{"compound": "C₃H₆N₄O", "space_group": "No. 14", "method": "r2SCAN+rVV10", "E(VB) − E(VB−1) [eV]": 0.00}
{"compound": "ordered Hf₀.₇₅Zr₀.₂₅N", "space_group": "No. 221", "method": "r²SCAN", "incompressibility [GPa]": 278}
{"compound": "perovskite barium zirconium sulfide", "system": "substitutional Al impurity at the Zr site (Al_{Zr})", "method": "r2SCAN+rVV10 with HSE06 band edges", "(+3/-1) CTL above the VBM [eV]": 0.76, "(+3/-1) CTL below the CBM [eV]": 1.05}
{"compound": "MnIn₂HfO₆", "space_group": "No. 146", "method": "r2SCAN+U", "energy above the convex hull [meV per atom]": 57, "calculated density [g/cm3]": 7.43, "formation energy with SOC [eV atom⁻¹]": -2.478}
{"compound": "Al2NP", "space_group": "Pmm2", "method": "GGA-PBEsol", "enthalpy of formation [eV atom⁻¹]": -0.79}
{"compound": "Zr₄Ru₂Rh", "space_group": "No. 166", "method": "r²SCAN", "C11 [GPa]": 224, "C12 [GPa]": 114, "C13 [GPa]": 128, "C33 [GPa]": 199, "C44 [GPa]": 70.0, "C14 [GPa]": 29.4}
{"compound": "Rb₂Zr(PO₄)₂", "space_group": "No. 147", "method": "r²SCAN", "V/N [Å³/atom]": 17.3}
{"compound": "C₂₀H₁₃N₃OS", "space_group": "No. 2", "method": "r2SCAN+rVV10", "magnitude of e²qQ/h at the S site [MHz]": 33.0, "highest nuclear quadrupole resonance frequency of sulfur [MHz]": 16.5}
{"compound": "amorphous Ga₂₆Sb₂₀Te₅₄", "method": "r2SCAN with HSE06's shift", "remark": "a learned potential made the glass", "optical constant n at 1550 nm": 3.906}
{"compound": "orthorhombic ytterbium dihydride", "method": "r²SCAN", "band gap pressure coefficient [meV/GPa]": -4.7, "calculated band-gap deformation potential dE_g/d ln V [eV]": 0.28, "calculated logarithmic volume derivative of the minimum direct bandgap [eV]": 0.21, "bulk modulus (K) [GPa]": 59.7, "experiment": "bulk modulus = 40.2 GPa (powder, compression in methanol-ethanol)"}
{"compound": "V₂Co₃Rh₃", "space_group": "No. 47", "method": "r²SCAN", "C11 [GPa]": 303, "C12 [GPa]": 195, "C13 [GPa]": 171, "C22 [GPa]": 295, "C23 [GPa]": 166, "C33 [GPa]": 274}
{"compound": "NbO(AsO₄)", "space_group": "No. 85", "system": "native Nb interstitial (Nbᵢ)", "method": "HSE06", "(+5/+1) CTL above the VBM [eV]": 2.61, "(+5/+1) CTL below the CBM [eV]": 2.22}
{"compound": "K₃RbBeSb₂", "space_group": "No. 160", "method": "GGA-PBEsol", "calculated E_g [eV]": 1.06}
{"compound": "Ca₂Rh₂ZnSn₃", "space_group": "No. 8", "method": "r²SCAN", "total DOS at the Fermi energy calculated with SOC [per eV per atom]": 0.43}
{"compound": "SrSn₂As₂", "space_group": "No. 166", "method": "r2SCAN with spin–orbit coupling", "remark": "The undoped crystal's own electrons and holes change the coefficient by 10 μV/K or more up to 10¹⁹ per cm³ at 300 K, up to 10²⁰ at 600 K and up to 10²⁰ at 900 K, and the second set's often at heavier doping and lower temperature too. Those values, of which some even have their sign reversed, hang on the gap, and on giving electrons and holes the same relaxation time. r2SCAN usually makes a gap too narrow. HSE06 gives these bands a gap of 0.03 eV", "σ/τ at zero doping and T = 300 K [×10¹⁸ per Ω m s]": 0.77, "σ/τ at zero doping and T = 600 K [×10¹⁸ per Ω m s]": 3.9, "σ/τ at zero doping and T = 900 K [×10¹⁸ per Ω m s]": 8.8}
{"compound": "PtSi₂", "space_group": "No. 64", "method": "r²SCAN", "enthalpy of formation [eV atom⁻¹]": -0.33}